Simulation summary

Task: estimate the r²SCAN+rVV10 result for InSeBr [P2₁/m, #11].
Answer: calculated energy band gap 1.49 eV

Experiment gives CsCl (Pm-3m) at ambient pressure a static permittivity of 7.2 (infrared reflectivity oscillator fit).
Task: estimate the PBEsol result for B2 CsCl (at 3 GPa).
Answer: εs 6.4

Task: estimate the r2SCAN result for lithium manganese nickel phosphide (LiMn₂Ni₂P₁₂) [P2₁/m, #11].
Answer: volume 14.0 Å³ per atom

Measurements on Au (Fm-3m) find a Poisson's ratio of 0.42, a longitudinal speed of sound of 3240 m/s (293 K, hard drawn), a transverse speed of sound of 1200 m/s (293 K, hard-drawn) and a Debye temperature of 164 K (calorimetric, from T-cubed law below 20 K).
Q: What does PBEsol give for Au [Fm3̄m, #225]?
A: The maximum zone-centre vibrational frequency of the computational cell is 150.2 1/cm, the VRH Poisson's ratio is 0.432, the longitudinal wave speed cL in a polycrystal is 3.301 km s⁻¹, the S-wave velocity of the polycrystalline material is 1.140 km s⁻¹ and the Debye temperature from elastic constants is 150.1 K.

Q: What does r²SCAN+rVV10 give for B₂TeO₆ [R3̄, #148]?
A: The net magnetization is 0.00 Bohr magnetons per atom.

Task: estimate the PBEsol result for AgAl5 [P2/m].
Answer: resistivity ρ at 300 K 6.4 μΩ-cm

Q: What does PBE give for IrAu [P-6m2]?
A: The net magnetization is 0.00 Bohr magnetons per atom.

Q: What does r2SCAN give for intermetallic NbPd₂Pt [I4/mmm, #139]?
A: The volume is 15.4 Å³ per atom.

Task: estimate the r2SCAN result for Ta3NbC4 [Pm-3m].
Answer: bulk modulus 334 GPa

Task: estimate the PBE result for PuS [Fm-3m].
Answer: maximum local magnetic moment 4.98 μ_B, magnetisation μ0M 1.49 T, magnitude of the spin polarization at the Fermi level 84 % and energy gain of the FM state over the most stable alternative spin configuration 16.9 meV per magnetic atom

Experimentally, Ag0.5Au0.5 (alloy, Fm-3m) has a formation enthalpy of -0.95 kcal/mol (solid solution).
Task: estimate the r2SCAN result for AgAu [R-3m].
Answer: formation energy -0.06 eV atom⁻¹

Q: What does PET-OMAD-S (machine-learned potential) give for scandium indium nitride (ScInN₂) [P4/mmm, #123] (+5.4% shear strain between [001] and [110])?
A: The energy relative to the unstrained structure is 13.22 meV atom⁻¹ and the τ is 6.603 GPa.

In the lab, YCu (Pm-3m) shows a formation enthalpy of -39 kJ/mol, or -0.2 eV/atom.
Q: What does PBEsol give for CsCl-type YCu?
A: The formation energy is -0.22 eV atom⁻¹.

Experimentally, LiAl (Fd-3m) has a band gap of 0 eV (NaTl type, metallic, no gap).
Q: What does PBE+D3(BJ) give for beta-LiAl?
A: The calculated energy band gap is 0.00 eV.

Q: What does r²SCAN+U give for KCo₃TeO₈ [R3̄m, #166] (no spin)?
A: The density ρ is 4.23 g/cm^3.

Task: estimate the PBE+D3 result for Ge3Si3N8 [Pm] (+2% biaxial strain in the (010) plane, other dimensions held) (remark: doubtful).
Answer: harmonic mean of the directional hole effective masses 1.678 m_e